Calculated properties

According to DD-RSH-CAM, alpha-elemental nitrogen (space group Pa-3) (uniaxial [110] strain of -1.2%) has a calculated bandgap energy of 14.95 eV. When N2 (Pa-3) is measured, the optical gap is 8.5 eV (film, 6 K, VUV absorption).

According to HSE06, IrFeB (space group Fdd2) has a calculated bandgap energy of 0.00 eV.

According to HSE06, Cs2PuCl4 (space group I4/mmm) has a calculated bandgap energy of 0.88 eV.

According to HSE06, ZrHf₂C₃ (space group P-3m1) has a calculated bandgap energy of 0.00 eV.

At the r²SCAN level, CrMoAs₂ (space group Pmc2₁) shows a calculated bandgap energy of 0.00 eV.

According to HSE06, HgLi₂Rb₃F₈ (space group P-3m1) has a calculated bandgap energy of 0.00 eV.

At the G0W0 with spin-orbit coupling level, Al₆Ga₅Mg₂Li₁₁O₂₄ (space group P1) shows a calculated bandgap energy of 6.68 eV.

According to HSE06, Na3Mn2TaS6 (space group C2/m) has a calculated bandgap energy of 1.55 eV.

According to HSE06, Al₄CN₂O (space group I-42m) has a calculated bandgap energy of 3.02 eV.

At the B3LYP level, cubic boron monoarsenide (space group F-43m) (single point on the r2SCAN geometry) shows a calculated bandgap energy of 2.47 eV. Experiment gives it a band gap of 1.83 eV (zincblende, single crystal, UV-Vis transmission).

According to HSE06, TaAlSrBaO₆ (space group F-43m) has a calculated bandgap energy of 5.25 eV.

According to PBEsol, a (100)-oriented SnGeO₄ surface (space group I4₁md) (film thickness 9.8 Å) (remark: doubtful: the cell isn't fully relaxed) has a calculated bandgap energy of 0.74 eV.

At the PBEsol level, Sn₂CaSrTeS₃ (space group Pm) shows a calculated bandgap energy of 0.98 eV.

At the HSE06 level, Ti₃PdS₆ (space group R-3) shows a calculated bandgap energy of 0.00 eV.

At the HSE06 level, sulvanite-type NbCu₃Te₄ shows a calculated bandgap energy of 1.52 eV.

At the r²SCAN level, GaAg₂La₈ (space group C2/m) shows a calculated bandgap energy of 0.00 eV.

At the HSE06 level, CaMnO3 (space group Imma) shows a calculated bandgap energy of 2.34 eV. Measurements on CaMnO3 (Pnma) find an optical gap of 1.55 eV (at room temperature, from the onset of optical conductivity).

According to HSE06, MnCuTe₄ (space group P2₁/c) has a calculated bandgap energy of 0.00 eV.

According to HSE06, Al₃InN₄ (space group P3m1) has a calculated bandgap energy of 2.58 eV.

According to HSE06, Al₃Ba₂O₆F (space group P-1) has a calculated bandgap energy of 6.05 eV.

According to HSE06, PaBaNaO₄ (space group Imma) has a calculated bandgap energy of 4.85 eV.

At the HSE06 level, SnK₂GeCl₆ (space group R3) shows a calculated bandgap energy of 3.11 eV.

At the r²SCAN level, NiSr₆ (space group Cmcm) shows a calculated bandgap energy of 0.00 eV.

According to HSE06, sodium dihydrogen orthophosphate (space group P2₁/c) has a calculated bandgap energy of 7.27 eV.

According to HSE06, a (010)-oriented Tl₄CsI₅ surface (space group Immm) (film thickness 10.6 Å) has a calculated bandgap energy of 3.41 eV.

According to r²SCAN+U, UCd₂Na₃O₆ (space group C2/m) has a calculated bandgap energy of 1.96 eV.

According to r²SCAN, WCrTa (space group P-4m2) has a calculated bandgap energy of 0.00 eV.

At the r²SCAN level, Ga₁₁Co₄Mn₉ (space group C2/m) shows a calculated bandgap energy of 0.00 eV.

According to evGW0@r²SCAN, GaAs₅Se₆Te₃ (space group P3m1) ((0001) in-plane biaxial strain of +1.5%) has a calculated bandgap energy of 0.48 eV.

At the r²SCAN level, Zr2CuAs2 (space group P63/mmc) shows a calculated bandgap energy of 0.00 eV.

At the r²SCAN level, Fe4Ni7Cu (space group P-1) shows a calculated bandgap energy of 0.00 eV.

According to HSE06, calcium magnesium dioxide (space group Pnma) has a calculated bandgap energy of 4.98 eV.